Bi12TiO20 in I23 / HSEsol / computed smallest direct gap 3.92 eV
TlFeBr4 in Pnna / hybrid DFT (HSE06) / computed smallest direct gap 2.65 eV / computed SOC-corrected band gap 2.61 eV
CuF6Rb2Tl in Fm-3m / hybrid DFT (HSE06) / computed smallest direct gap 0.91 eV
Cu4S4Zr in I-42m / hybrid DFT (HSE06) / computed smallest direct gap 2.06 eV / computed SOC-corrected band gap 1.63 eV
S3Sb4Se3 in R3m / HSE06+D3 / computed smallest direct gap 0.29 eV / ρ 5.63 g cm⁻³ / ΔE vs. competing phases 44 meV atom⁻¹ [measured: S3Sb4Se3 (alloy, Pnma): band gap = 1.33 eV (nanostructure, optical absorption)]
AlN3SiSr in Cc / hybrid DFT (HSE06) / computed smallest direct gap 4.74 eV
Al4C2SeS in R3m / hybrid DFT (HSE06) / computed smallest direct gap 3.96 eV
Cr2Rb2Se4Zn in P4_2/nnm / hybrid DFT (HSE06) / computed smallest direct gap 0.37 eV
C12H22O2 in P21 / hybrid DFT (HSE06) / computed smallest direct gap 6.16 eV / computed SOC-corrected band gap 5.99 eV
CuGeInS4 in I-4 / hybrid DFT (HSE06) / computed smallest direct gap 2.32 eV / computed SOC-corrected band gap 2.32 eV
GaNaO6Si2 in C2/c / hybrid DFT (HSE06) / computed smallest direct gap 6.50 eV / ρ 3.86 g cm⁻³ / ΔE vs. competing phases 11 meV atom⁻¹
AtCl7Ti3 in Cm / hybrid DFT (HSE06) / computed smallest direct gap 1.29 eV / computed SOC-corrected band gap 1.21 eV